{"formula": "Mg₂GeSiN₄", "sg": "Pmn2₁", "case": "antisite germanium on the silicon sublattice, growth conditions giving the lowest defect formation energy", "xc": "r²SCAN with HSE06 band edges", "formation energy with Fermi level in mid gap [eV]": 0.06}
{"formula": "Ga₂Al₄O₉", "sg": "C2/m", "case": "start: HSE06", "xc": "GW (G0W0@HSE06)", "theoretical band gap [eV]": 7.2}
{"formula": "RhSi", "sg": "P2₁/c", "xc": "r²SCAN", "mean on site force constant (Rh) [N/m]": 232, "mean on site force constant (Si) [N/m]": 174}
{"formula": "Na3Mg2FeO6", "sg": "C2/m", "xc": "r²SCAN+U", "effective density of valence states at 300 K [per cm³]": 2e+20, "distance to the next valence band of its spin [eV]": 0.00, "distance to the valence top of the other spin [eV]": 0.08}
{"formula": "Li3Mg2NbO6", "sg": "Fddd", "xc": "HSE06", "energy of formation [eV per atom]": -2.6}
{"formula": "KSbCl₄", "sg": "C2/c", "xc": "HSE06", "theoretical least direct gap [eV]": 3.53, "theoretical band gap with spin-orbit coupling [eV]": 3.49, "theoretical least direct gap with spin-orbit coupling [eV]": 3.49}
{"formula": "NH4NaPO3F·H2O", "sg": "Pc", "xc": "r²SCAN+rVV10", "switching barrier upper bound [meV/atom]": 114, "polar well depth upper bound [meV/atom]": 114, "ideal switching field upper bound [MV/cm]": 67.5, "non-polar reference's energy above the crystal [meV/atom]": 114}
{"formula": "orthorhombic antiperovskite Sr₃SiO", "case": "silicon vacancy, growth conditions giving the lowest defect formation energy", "xc": "r²SCAN+rVV10 with HSE06 band edges", "remark": "further charges may be stable", "formation energy with Fermi level in mid gap [eV]": 0.91}
{"formula": "NiRhTaO6", "sg": "P42nm", "xc": "HSE06", "electronic permittivity": 10.6, "refractive index": 3.26, "birefringence": 0.079, "reflectance below the gap": 0.282, "electronic polarisability [Å³ per formula unit]": 17.7}
{"formula": "Na₅Y₄Si₄O₁₆F", "sg": "I4̄", "xc": "r²SCAN", "remark": "signs depend on the cell's orientation", "Pockels coefficient (r63) [pm/V]": 0.29, "Pockels coefficient (r41) [pm/V]": 0.22, "Pockels coefficient (r51) [pm/V]": 0.02}
{"formula": "LiTaTe₂", "sg": "P6₃/mmc", "xc": "PBEsol", "lowest optical phonon at the zone centre (negative if imaginary) [cm⁻¹]": 31.64}
{"formula": "MgNiRh₂N", "sg": "P4/mmm", "xc": "r²SCAN", "permittivity at 633 nm (ε1)": -8.6, "permittivity at 633 nm (ε2)": 16}
{"formula": "W(110) bonded to VC(001)", "xc": "r²SCAN+rVV10", "work of separation [J/m²]": 4.37, "work of adhesion (at most twice the metal's surface energy) [J/m²]": 4.37, "contact angle [degrees]": 83.2, "spacing [Å]": 1.47}
{"formula": "CuCo₄Pd₂Te₁₂", "sg": "P3̄1m", "xc": "r²SCAN+rVV10", "density [g/cm³]": 8.01, "energy above competing phases [meV/atom]": 19, "cohesive energy [eV/atom]": 3.54, "states at Fermi level [per eV per atom]": 0.34}
{"formula": "BaGaSb", "sg": "P3m1", "xc": "r²SCAN+rVV10", "isochoric specific heat at 298 K [J/(g K)]": 0.222}
{"formula": "Sr(OH)Cl·4H₂O", "sg": "P1̄", "xc": "r²SCAN+rVV10", "elastic constant (C45) [GPa]": -0.5, "elastic constant (C46) [GPa]": -1.0, "elastic constant (C56) [GPa]": -0.5}
{"formula": "RbMgPuCl₆", "sg": "P3̄1c", "xc": "r²SCAN+rVV10", "energy above hull [meV/atom]": 52, "cohesive energy [eV/atom]": 3.93, "density [g/cm³]": 3.35, "formation energy with spin-orbit coupling [eV/atom]": -2.335}
{"formula": "calcium ferrite-type MgAl₂O₄", "case": "electrons in the conduction band", "xc": "HSE06+SOC", "Seebeck coefficient at 300 K (doping 1e+18 per cm³) [μV/K]": -370, "Seebeck coefficient at 300 K (doping 1e+19 per cm³) [μV/K]": -183, "Seebeck coefficient at 300 K (doping 1e+20 per cm³) [μV/K]": -53}
{"formula": "Co₂Ir₃", "sg": "R3̄m", "xc": "r²SCAN", "sizes of spin moments (with spin-orbit coupling, Co) [μB]": 1.98}
{"formula": "Fm-3m HfN(100) on P63/mmc C(0001)", "xc": "r²SCAN+rVV10", "work of separation [J/m²]": 1.04, "shortest distance across [Å]": 2.60, "contact potential [eV]": -1.75}
{"formula": "calcite-type InBO3", "sg": "R-3c", "case": "Be on B's site", "xc": "r²SCAN with HSE06 band edges", "remark": "further charges may be stable", "zero phonon line (electron capture at charge 0) [eV]": 3.07, "relaxation energy (electron capture at charge 0) [eV]": 1.12, "mean phonon energy (electron capture at charge 0) [meV]": 70, "lower bound on the Huang Rhys factor (electron capture at charge 0)": 16.0, "classical barrier to nonradiative capture (electron capture at charge 0) [eV]": 0.85, "emission peak if radiative (electron capture at charge 0) [eV]": 1.95}
{"formula": "CF5NS2", "sg": "P-1", "case": "at 3 GPa", "xc": "r²SCAN+D3(BJ)", "theoretical band gap [eV]": 3.4}
{"formula": "Sc₂CS", "sg": "P6₃/mmc", "xc": "r²SCAN", "mean Bader basin volume (Sc) [Å³]": 9.8, "mean Bader basin volume (C) [Å³]": 18.2, "mean Bader basin volume (S) [Å³]": 23.6}
{"formula": "β-Si₃N₄", "case": "boron at the silicon position adjacent to carbon at the silicon position", "xc": "r²SCAN", "transition level above valence band (+1/0) [eV]": 0.03, "transition level above valence band (0/-1) [eV]": 0.93, "transition level above valence band (-1/-2) [eV]": 3.67, "transition level above valence band (-2/-3) [eV]": 4.23}
{"formula": "Zn₂Sn₂SbAs₃", "sg": "C2", "xc": "r²SCAN+rVV10", "lattice thermal conductivity along a at 300 K by the Boltzmann equation in r2SCAN [W/(m K)]": 13.38, "lattice thermal conductivity along b at 300 K by the Boltzmann equation in r2SCAN [W/(m K)]": 12.46, "lattice thermal conductivity along c at 300 K by the Boltzmann equation in r2SCAN [W/(m K)]": 13.37, "free path beyond which half of the heat is carried at 300 K by the Boltzmann equation in r2SCAN [nm]": 216.8, "mean lattice thermal conductivity with one isotope of each element at 300 K by the Boltzmann equation in r2SCAN [W/(m K)]": 13.32, "share of the heat-carrying phonons' scattering that is by four-phonon collisions at 300 K by the Boltzmann equation in r2SCAN [%]": 10.8}
{"formula": "Au₅In₂Ge", "sg": "P1", "xc": "r²SCAN", "plasma frequency [eV]": 5.21, "rms Fermi velocity [×10⁵ m/s]": 8.27, "resistivity times mean free path [×10⁻¹⁶ Ω m²]": 16.1, "lowest plasma frequency [eV]": 4.93, "highest plasma frequency [eV]": 5.57, "resistivity times mean free path along best axis [×10⁻¹⁶ Ω m²]": 14.6}
{"formula": "HgTl₂PbBr₄", "sg": "C2/m", "case": "under biaxial strain of -1.5% in the (100) plane", "xc": "PBEsol", "mean electron mass [electron masses]": 0.29}
{"formula": "BaNd₂PtO₅", "sg": "P4/mbm", "xc": "r²SCAN", "vibrational free energy (50 K) [meV/atom]": 49, "vibrational free energy (100 K) [meV/atom]": 47, "vibrational free energy (200 K) [meV/atom]": 32, "vibrational free energy (298 K) [meV/atom]": 8, "vibrational free energy (600 K) [meV/atom]": -103, "vibrational free energy (1000 K) [meV/atom]": -308}
{"formula": "UPu₆O₁₂", "sg": "R3̄", "xc": "r²SCAN", "volume [Å³ per atom]": 15}
{"formula": "Cr₇Pb", "sg": "I4/mmm", "case": "cell parameters taken from Cr₇Ga", "xc": "PBEsol+DMFT", "largest lasting moment of a d shell in the paramagnet [μB]": 0.273, "largest instantaneous moment of a d shell [μB]": 1.980, "mass enhancement of the quasiparticles": 1.329}
{"formula": "Lu₂Si₂O₇", "sg": "C2/m", "case": "lithium at the silicon position, 1 of 6 replaced", "xc": "HSE06", "theoretical widest gap near the Fermi level [eV]": 3.483, "theoretical gap between filled and empty levels [eV]": 1.322, "net spin moment of the cell [μB]": 3, "largest spin moment on one atom [μB]": 0.771, "lab value": "undoped Lu2Si2O7 (C2/m): optical gap = 7.15 eV (10 K, exciton peak in synchrotron VUV luminescence excitation)"}
{"formula": "GaAl₂Sb₃", "sg": "P3m1", "xc": "PET-OMat-S (machine-learned potential)", "bulk modulus [GPa]": 48}